Calculated properties

When an orthorhombic ZrCoGe(100) slab in Pnma (film thickness 13.0 Å) is calculated with PBEsol+DMFT, the γ is 6.393 mJ/(mol K²).

When a monoclinic Pd4AuSn(100) slab in C2/m (film thickness 12.5 Å) is calculated with PBEsol+DMFT, the γ is 4.782 mJ/(mol K²).

We ran PBEsol+DMFT on monoclinic HfTiVSi6 in Cm and found that its γ is 10.071 mJ/(mol K²).

We ran PBEsol+DMFT on cubic NbRh2Al in Fm-3m and found that its γ is 15.516 mJ/(mol K²).

When tetragonal LuCoPO in P4/nmm (biaxially strained by +1.5% in the (001) plane) is calculated with PBEsol+DMFT, the γ is 8.724 mJ/(mol K²).

We ran PBEsol+DMFT on tetragonal Ni3GeSe4 in I-42m and found that its γ is 20.968 mJ/(mol K²).

We ran PBEsol+DMFT on monoclinic Mo3IrPt2 in P2/m and found that its γ is 8.598 mJ/(mol K²).

When tetragonal VW2 in I4/mmm is calculated with PBEsol+DMFT, the γ is 3.330 mJ/(mol K²).

We ran PBEsol+DMFT on NiV2S4 in C2/m and found that its γ is 21.350 mJ/(mol K²).

We ran PBEsol+DMFT on Hf6PdSn in P3 and found that its γ is 15.992 mJ/(mol K²).

Experiment gives NbAs2 (C2/m) a Sommerfeld coefficient of 0.45 mJ/(mol K²) (from the specific heat, on a single crystal). We ran PBEsol+DMFT on monoclinic NbAs2 in C2/m and found that its γ is 0.552 mJ/(mol K²).

When trigonal ZnLaNi2As2 in P-3m1 (using the MgLaNi2As2 cell parameters) is calculated with PBEsol+DMFT, the γ is 9.804 mJ/(mol K²).